Simulation summary

Formula & Space group & Method & Result & experiment \\
\hline
Zn2SiO4-III & - & PET-OMat-S (machine-learned potential) & volume 13 Å³/atom & Zn2SiO4 (R-3): volume 12.46 Å³/atom (diffraction) \\
W2IrRu & I4/mmm, tetragonal & vdW-DF-cx & lowest optical phonon at the zone centre (negative if imaginary) 129.5 cm⁻¹ & - \\